At the r2SCAN level, Ho3CrB7 (space group Cmcm) shows an elastic constant (C44) of 170 GPa, an elastic constant (C55) of 178 GPa and an elastic constant (C66) of 161 GPa.
According to r2SCAN, YPt2 (space group Fd-3m) has a permittivity at 633 nm (ε1) of 13 and a permittivity at 633 nm (ε2) of 36.
At the r2SCAN level, Pr$_{4}$Mg$_{7}$Ge$_{6}$ (space group C2/m) shows an elastic constant (C11) of 126 GPa, an elastic constant (C12) of 36.3 GPa, an elastic constant (C13) of 24.1 GPa, an elastic constant (C22) of 128 GPa, an elastic constant (C23) of 37.5 GPa and an elastic constant (C33) of 122 GPa.
According to r2SCAN+rVV10, BiMo$_{2}$O$_{7}$(O$_{3}$) (space group P2$_{1}$/m) (remark: has imaginary modes; without LO-TO splitting) has a highest zone-center phonon frequency of 1083 cm-1.
According to HISS, the (110) surface of Ta$_{3}$Nb$_{4}$Rh (space group P4/mmm) (11.5 Å thick) has a density of states within about 0.2 eV of the Fermi level of 0.864 states/eV per atom.
At the HSEsol level, AgHgZnInSeS3 (space group P1) shows a calculated band gap of 1.2 eV.
At the r2SCAN level, Mg7Sn5 (space group C2/m) shows a states at the Fermi level per eV per atom of its element (Sn 5s) of 0.035 and a states at the Fermi level per eV per atom of its element (Sn 5p) of 0.53.
According to r2SCAN, Cu$_{6}$MnTaSe$_{8}$ (space group F-43m) has a distance to the next valence band of its spin of 0.00 eV.
According to r2SCAN, MgZr$_{2}$Pd$_{3}$ (space group P-3m1) has a permittivity at 633 nm (ε1) of -2.8 and a permittivity at 633 nm (ε2) of 10.
According to r2SCAN+rVV10, monoclinic RbK2Tl3I6 (space group C2/m) has a distance to the next valence band of 0.04 eV.
According to r2SCAN, Sr$_{2}$Cu$_{3}$AgAs$_{4}$ (space group P-4m2) has a resistivity times mean free path along worst axis of 53.8 ×10⁻¹⁶ Ω m².
At the PBEsol level, a selenium-on-sulfur substitution (Se$_\text{S}$) (next to 3 Hf and 3 Zr) in HfZr$_{3}$C$_{2}$S$_{2}$ (space group P3m1) (1/8 substitution) shows a substitution energy of 0.8 eV.
According to HSE06 on a learned potential's paths, vacancy-mediated aluminum self-diffusion in Bi$_{2}$GaAlO$_{6}$ (space group P2$_{1}$/c) (ion charge: 3, path: the easiest) has a migration barrier by its own sites alone of 6.25 eV.
According to r2SCAN, glassy Si$_{0.91}$Al$_{0.09}$O$_{0.602}$N$_{0.902}$ (remark: a learned potential made the glass) has a static dielectric constant of 7.33.
At the r2SCAN level, Li$_{3}$TeS$_{3}$Br (space group R3m) shows an energy above hull of 31 meV/atom, a cohesive energy of 3.15 eV/atom, a density of 2.83 g/cm³ and a formation energy with spin-orbit coupling of -0.998 eV/atom.
At the r2SCAN level, ScPd (space group Pnma) shows a states at the Fermi level per eV per atom of its element (Sc 3d) of 0.73 and a states at the Fermi level per eV per atom of its element (Pd 4d) of 0.085.
According to r2SCAN+U, Y2CoPdO6 (space group P21/c) (at 300 K) has a lattice thermal conductivity of 5.5 W/(m K), an isotopically pure lattice thermal conductivity of 5.5 W/(m K), a lattice thermal conductivity in 100 nm grains of 3.9 W/(m K), a lattice thermal diffusivity of 1.9 mm²/s, an isochoric heat capacity of 2.87 MJ/(m³ K) and a heat capacity weighted anharmonic linewidth percent of frequency of 2.0.
At the r2SCAN level, Os-189 Mossbauer data on Pb$_{2}$OsO$_{6}$ (space group P2$_{1}$/c) shows an isomer shift against a source of ¹⁸⁹Ir (Os) of -2.14 mm/s.
In experiments on NbNiP2 (Pnma), the volume is 13.78 Å³/atom (diffraction). At the r2SCAN level, NbNiP$_{2}$ (space group Pnma) shows a volume of 14 Å³/atom.
According to HLE17, Cr$_{3}$C$_{2}$ (space group Cmcm) (ε_[010] = +1.2%, uniaxial) has a density of states within about 0.2 eV of the Fermi level of 0.852 states/eV per atom.
According to r2SCAN, the (10-15) surface of Y$_{2}$ZrNb$_{2}$B$_{10}$ (space group P6mm) has a surface energy of 2.5 J/m2.
At the r2SCAN with HSE06 band edges level, Dy incorporated on the Cu sublattice in delafossite CuRhO2 (space group R-3m) (in the growth that favours it most) (remark: further charges may be stable) shows a formation energy with Fermi level in mid gap of 4.24 eV.
At the r2SCAN level, Y$_{8}$IrGa$_{2}$ (space group C2/m) shows an elastic constant (C11) of 85.2 GPa, an elastic constant (C12) of 37.3 GPa, an elastic constant (C13) of 41.6 GPa, an elastic constant (C22) of 91.3 GPa, an elastic constant (C23) of 49.6 GPa and an elastic constant (C33) of 88.1 GPa.
At the r2SCAN level, Y$_{2}$RuAu (space group Fm-3m) shows a reflectance (450 nm) of 44 %, a reflectance (550 nm) of 49 %, a reflectance (633 nm) of 51 % and a reflectance (650 nm) of 53 %.
At the r2SCAN level, Zr$_{3}$TiGe$_{4}$O$_{12}$ (space group Pm) shows a depth of the self-trapped electron's level of 1.45 eV, an electron self-trapping energy of 0.66 eV and a self-trapping energy of an electron on a metal or metalloid of 0.66 eV.
According to optB86b-vdW, an arsenic-on-tin substitution (As$_\text{Sn}$) in rutile SnO$_{2}$ (1/8 substitution) has a calculated gap between filled and empty levels of 0.000 eV.
According to r2SCAN, Zr$_{2}$WGe$_{2}$Si$_{4}$ (space group C222) has an electron-phonon coupling constant λ of 0.280 and an electrons' mean free path at 300 K of 12.39 nm.
At the r2SCAN level, LiMo$_{2}$O$_{5}$(AsO$_{4}$) (space group Pmmn) shows a mean Bader basin volume (Li) of 3.1 Å³, a mean Bader basin volume (Mo) of 9.4 Å³, a mean Bader basin volume (As) of 7.9 Å³ and a mean Bader basin volume (O) of 16.1 Å³.
According to r2SCAN, Eu(SeO$_{3}$)Cl (space group Pnma) has a volume of 19 Å³/atom.
At the r2SCAN level, Y$_{3}$Pt$_{5}$Cu$_{2}$ (space group P4/mbm) shows a resistivity times mean free path along worst axis of 30.1 ×10⁻¹⁶ Ω m².
According to r2SCAN, Ba$_{3}$HfIr$_{2}$O$_{9}$ (space group P6$_{3}$/mmc) has an interband onset of 0.49 eV, a sunlight absorbed by an opaque piece of 79 %, a daylight through a 10 nm film of 70 %, a width of hyperbolic range of 0.00 eV and a mean interband ε2 from 800 to 2500 nm of 2.7.
At the r2SCAN level, NaGaCr$_{2}$O$_{8}$ (space group C2/m) (remark: without LO-TO splitting) shows a highest zone-center phonon frequency of 1048 cm-1.